Simulation summary

NaH (Fm-3m), at 3 GPa by DFT-PBEsol → mean linear thermal expansion coefficient at 300 K 21.82 10⁻⁶/K, mean Grüneisen parameter at 300 K 1.067, heat capacity at constant pressure at 300 K 32.74 J/(mol K), entropy at 298.15 K 34.24 J/(mol K) [experiment: NaH (Fm-3m) at ambient pressure: linear thermal expansion coefficient 64 10⁻⁶/K (295 K, quoted from Handbook of Physical Quantities), heat capacity 36.39 J/(mol K) (298 K), standard entropy 40 J/(mol K) (298.15 K, evaluated compilation)]